compound & symmetry & method & μ₀M_spin [T] & experiment \\
\hline
PtCrHfO$_{6}$ & P4$_{2}$nm & r²SCAN with spin–orbit coupling & 0.24 & - \\
Mn6FeRu & Cmmm & r²SCAN with spin–orbit coupling & 1.03 & - \\
Ba$_{3}$V$_{2}$S$_{7}$ & P6$_{3}$ & r²SCAN with spin–orbit coupling & 0.07 & - \\
Mn$_{3}$Ni$_{9}$Ga$_{4}$ & P4/mmm & r²SCAN with spin–orbit coupling & 0.94 & - \\
MnFeCoAl & F$\bar{4}$3m & r²SCAN with spin–orbit coupling & 0.73 & saturation moment per atom 0.775 μB (5 K, SQUID magnetometry) \\
CsPbVBr6 & C2 & r²SCAN with spin–orbit coupling & 0.07 & - \\
Gd(NO$_{3}$)$_{3}$·6H$_{2}$O & P$\bar{1}$ & r²SCAN with spin–orbit coupling & 0.28 & - \\
FeSn$_{4}$ & I4/mmm & r²SCAN with spin–orbit coupling & 0.17 & - \\